PBE predicts that LiCoF4 (P21/c, No. 14) has a theoretical direct band gap of 0.43 eV.

HSE06 predicts that Na2TiN2 (P42/mcm, No. 132) has a theoretical direct band gap of 3.24 eV and a ρ_calc of 2.19 g/cm^3.

HSE06 predicts that LuHfF7 (Imm2, No. 44) has a theoretical direct band gap of 9.00 eV.

r2SCAN predicts that Rb3Cl2F5 (P-3m1, No. 164) has a theoretical direct band gap of 3.89 eV.

r2SCAN0 predicts that beta-cristobalite SiO2 (Fd-3m, No. 227) has a theoretical direct band gap of 8.28 eV and a ρ_calc of 2.00 g/cm^3. Experimentally, it has a density of 2.2 g/cm³ (β-cristobalite, high-temperature form). Experimentally, SiO2 (P42/mnm) has an optical gap of 8.75 eV (single crystal, 290 K, optical absorption threshold).

HSE06 predicts that ZnSiAsP (I212121, No. 24) has a theoretical direct band gap of 1.84 eV.

HSE06 predicts that Cs4InSbCl12 (P4/mmm, No. 123) has a theoretical direct band gap of 2.13 eV.

r2SCANh gives Na8Li3Au5O8 (Pm, No. 6) a theoretical direct band gap of 3.14 eV and a ρ_calc of 5.68 g/cm^3.